Benchmark for eta2-CuAl (C2/m)

### Thermal expansion at 300 K
| source | value | notes |
|---|---|---|
| r²SCAN | 13 10⁻⁶/K | calculated |
| lab | 11.9 10⁻⁶/K | - |

### Volume
| source | value | notes |
|---|---|---|
| PET-MAD-S 1.6 (machine-learned potential) | 13.68 Å³/atom | calculated |
| r2SCANh | 13.67 Å³/atom | calculated |
| BLYP | 14.68 Å³/atom | calculated |
| PET-OMat-S (machine-learned potential) | 13.97 Å³/atom | calculated |
| GGA-PBE | 14.13 Å³/atom | calculated |
| r²SCAN | 13.68 Å³/atom | calculated |
| r2SCAN+rVV10 | 13.59 Å³/atom | calculated |
| EAM (force field) | 13.44 Å³/atom | calculated |
| PET-OMAD-S (machine-learned potential) | 13.6 Å³/atom | calculated |
| SevenNet-0 (machine-learned potential) | 14 Å³/atom | calculated |
| DFT-LDA | 13.25 Å³/atom | calculated |
| MACE-MPA-0 (machine-learned potential) | 14.04 Å³/atom | calculated |
| GGA-PBEsol | 13.61 Å³/atom | calculated |
| lab | 14.03 Å³/atom | diffraction |
| lab | 14.03 Å³/atom | diffraction |

### Formation energy
| source | value | notes |
|---|---|---|
| GGA-PBE | -0.224 eV/atom | calculated |
| DFT-LDA | -0.262 eV/atom | calculated |
| the RPA on formation and cohesion (on r2SCAN's orbitals) | -0.21 eV/atom | calculated |
| the RPA on formation and cohesion (on PBEsol's orbitals) | -0.23 eV/atom | calculated |
| GGA-PBEsol | -0.236 eV/atom | calculated |
| SevenNet-0 (machine-learned potential) | -0.229 eV/atom | calculated |
| PET-OMat-S (machine-learned potential) | -0.214 eV/atom | calculated |
| PET-MAD-S 1.6 (machine-learned potential) | -0.229 eV/atom | calculated |
| MACE-MPA-0 (machine-learned potential) | -0.214 eV/atom | calculated |
| PET-OMAD-S (machine-learned potential) | -0.225 eV/atom | calculated |
| r2SCANh | -0.25 eV/atom | calculated |
| r²SCAN | -0.238 eV/atom | calculated |
| r2SCAN+rVV10 | -0.23 eV/atom | calculated |
| lab | -39.9 kJ/mol, or -0.207 eV/atom | formation enthalpy, η2 |
| lab | -9.8 kcal/mol, or -0.212 eV/atom | formation enthalpy, 298 K |
| lab | -9.5 kcal/mol, or -0.206 eV/atom | formation enthalpy, 298 K |

### Heat capacity at 300 K
| source | value | notes |
|---|---|---|
| r²SCAN | 46.6 J/(K mol CuAl) | calculated |
| lab | 48.2 J/(mol K) | heat capacity, 298 K |

### Resistivity at 300 K
| source | value | notes |
|---|---|---|
| GGA-PBEsol | 4.73 μΩ cm | calculated |
| phonons alone in r2SCAN, at 300 K | 4.79 μΩ cm | calculated |
| r²SCAN | 4.79 μΩ cm | calculated |
| lab | 11.4 μΩ cm | - |
| lab | 8.7 μΩ cm | 295 K |

### Band gap
| source | value | notes |
|---|---|---|
| rev-vdW-DF2 | 0.00 eV | calculated |
| AM05 | 0.00 eV | calculated |
| GGA-PBE | 0.00 eV | calculated |
| r²SCAN | 0.00 eV | calculated |
| r2SCAN+rVV10 | 0.00 eV | calculated |
| revPBE | 0.00 eV | calculated |
| BLYP | 0.00 eV | calculated |
| GGA-PBEsol | 0.00 eV | calculated |
| DFT-LDA | 0.00 eV | calculated |
| PW91 | 0.00 eV | calculated |
| PBE+D4 | 0.00 eV | calculated |
| revPBE+D3(BJ) | 0.00 eV | calculated |
| revTPSS | 0.00 eV | calculated |
| TPSS | 0.00 eV | calculated |
| lab | 0 eV | metallic, no gap |

### Young's modulus
| source | value | notes |
|---|---|---|
| r2SCAN+rVV10 | 200 GPa | calculated |
| r²SCAN | 196 GPa | calculated |
| GGA-PBEsol | 189 GPa | calculated |
| lab | 155 GPa | - |

### Density
| source | value | notes |
|---|---|---|
| r²SCAN | 5.49 g/cm³ | calculated |
| GGA-PBEsol | 5.524 g/cm³ | calculated |
| GGA-PBE | 5.318 g/cm³ | calculated |
| r2SCANh | 5.5 g/cm³ | calculated |
| r2SCAN+rVV10 | 5.53 g/cm³ | calculated |
| DFT-LDA | 5.703 g/cm³ | calculated |
| lab | 5.31 g/cm³ | η |